When HfNbVN3 (hafnium niobium vanadium nitride) (space group Cm, No. 8) is calculated with LDA (remark: doubtful: it includes the strain energy of another functional's geometry), the formation energy is -1.5 eV/atom.
We ran r2SCAN+D3(BJ) on In2CdSiO6 (space group R3, No. 146) (remark: doubtful: it includes the strain energy of another functional's geometry) and found that its formation energy is -2.0 eV/atom.
We ran r2SCAN on Sr4IrO6 (strontium iridium oxide) (space group R-3c, No. 167) and found that its formation energy is -2.5 eV/atom.
We ran r2SCAN on intermetallic Hf2AuGa3 (space group Cm, No. 8) and found that its formation energy is -0.5 eV/atom.
When In5P2As2Sb (space group Cm, No. 8) is calculated with PET-OMAD-S (machine-learned potential), the formation energy is -0.2 eV/atom.
When intermetallic Ta7Mo (space group P4/mmm, No. 123) is calculated with r2SCAN+rVV10, the formation energy is -0.1 eV/atom.
When Sc2Ti3Si4 (scandium titanium silicide) (space group P41212, No. 92) is calculated with r2SCAN, the formation energy is -0.9 eV/atom.
When Mn3AsPo2 (space group I4/mmm, No. 139) is calculated with r2SCAN+rVV10, the formation energy is -0.3 eV/atom.
We ran r2SCAN on PaRbGeO5 (space group C2/c, No. 15) and found that its formation energy is -2.8 eV/atom.
When Mo2O2IBr3 (space group P1, No. 1) is calculated with HSE06 (remark: doubtful: it includes the strain energy of another functional's geometry), the formation energy is -1.0 eV/atom.
When LaSrO2Br (space group Cmcm, No. 63) is calculated with r2SCAN, the formation energy is -3.2 eV/atom.
When Cs2Sc2HfTe6 (cesium scandium hafnium telluride) (space group C2/m, No. 12) is calculated with r2SCAN+rVV10, the formation energy is -1.4 eV/atom.
We ran r2SCAN on Sr2N2Cl (space group C2/c, No. 15) and found that its formation energy is -1.4 eV/atom.
When C26H17F2NO4 (space group P-1, No. 2) is calculated with rVV10, the formation energy is -0.3 eV/atom.
When intermetallic HfPdCuGa2 (space group I-4m2, No. 119) is calculated with PET-OMat-S (machine-learned potential), the formation energy is -0.4 eV/atom.
When HgZn2S3 (mercury zinc sulfide) (space group Fdd2, No. 43) is calculated with r2SCAN, the formation energy is -0.7 eV/atom.
We ran r2SCAN+rVV10 on Tl3PrDy2Te6 (thallium praseodymium dysprosium telluride) (space group C2/m, No. 12) and found that its formation energy is -1.2 eV/atom.
When Mg2NiS4 (space group Imma) is calculated with MACE-MPA-0 (machine-learned potential), the formation energy is -0.7 eV/atom.
When clinopyroxene cobalt metagermanate is calculated with r2SCAN+U, the formation energy is -1.7 eV/atom.
When Mo4GaLi2Cs3O16 (space group I-42d, No. 122) is calculated with r2SCAN, the formation energy is -2.3 eV/atom.
When La3SbN (space group Cmmm, No. 65) is calculated with r2SCAN+rVV10, the formation energy is -1.3 eV/atom.
When intermetallic CoRh2Pt (space group I-4m2, No. 119) is calculated with AM05 (remark: doubtful: it includes the strain energy of another functional's geometry), the formation energy is 0.0 eV/atom.
When RbNaNb2O6 (rubidium sodium niobium oxide) (space group Pm, No. 6) is calculated with PBEsol (remark: doubtful: it relaxed to a cell whose proportions differ from the given one's by over 8%), the formation energy is -2.5 eV/atom.
We ran r2SCAN on TiCoPt2 (space group P4/mmm) and found that its formation energy is -0.8 eV/atom.
When Bi2Mg2O5 (space group Pnma) (no spin) is calculated with r2SCAN+U+rVV10, the formation energy is -2.0 eV/atom.
When lanthanum vanadite (space group Pnma, No. 62) is calculated with r2SCAN+U, the formation energy is -3.3 eV/atom.
When Pb2Sn2S3Se (space group Cm, No. 8) is calculated with SevenNet-l3i5 (machine-learned potential), the formation energy is -0.5 eV/atom.
We ran r2SCAN on TiSnPtSe6 (space group Cm) (remark: doubtful: it includes the strain energy of another functional's geometry) and found that its formation energy is -0.7 eV/atom.
We ran PBEsol on cubic Laves phase Pt2Yb (remark: doubtful: two programs disagree under PBEsol) and found that its formation energy is -1.1 eV/atom.
When V3Mo3Al2C4 (vanadium molybdenum aluminum carbide) (space group P3m1, No. 156) is calculated with PET-MAD-S 1.6 (machine-learned potential), the formation energy is -0.3 eV/atom.
When berlinite (aluminium phosphate) is calculated with r2SCAN+rVV10, the formation energy is -2.9 eV/atom. In the lab, it shows a formation enthalpy of -1734 kJ/mol (298.15 K, HF solution calorimetry of Juza et al.).
When Pd14PtZn (space group P4/mmm) is calculated with r2SCAN, the formation energy is -0.1 eV/atom.